DFT results

When orthorhombic strontium cobalt oxide Sr2CoO4 in Ama2, orthorhombic is calculated with r2SCAN+U, the density is 4.55 g/cm³ and the energy above competing phases is 31 meV/atom. We ran PET-OMAD-S (machine-learned potential) on tetragonal Sc-Al-Rh compound ScAlRh2 in P4/mmm, tetragonal and found that its bulk modulus is 167 GPa. We ran RPBE on Pt2Si in I4/mmm (at 1.5 GPa) and found that its volume is 15.9 Å³ per atom. Experimentally, Pt2Si (I4/mmm) at ambient pressure has a volume of 15.49 Å³/atom (diffraction). When trigonal PtSeS in P3m1, trigonal is calculated with r2SCAN+rVV10, the density is 8.55 g/cm³ and the cohesive energy is 4.40 eV/atom. We ran r2SCAN+U on monoclinic FeVO4·H2O in C2/c, monoclinic and found that its largest atomic moment is 3.93 μB, its magnetisation is 0.00 T and its lead of parallel spins over the best other order is -21 meV per magnetic atom. We ran GW (G0W0 from PBE) on cubic BaTiO3 in Pm-3m and found that its calculated band gap is 2.93 eV. Experiment gives BaTiO3 (Pm-3m) a band gap of 3.41 eV (thermal gap from high-temperature equilibrium conductivity (above 600 C), conductivity minimum vs PO2). When trigonal Zn2SSe in P3m1, trigonal is calculated with PBE, the static dielectric constant is 10.0. We ran PBE on rhombohedral LaNiO3 and found that its calculated band gap is 0.00 eV. In experiments on it, the band gap is 0 eV (a metal, no gap).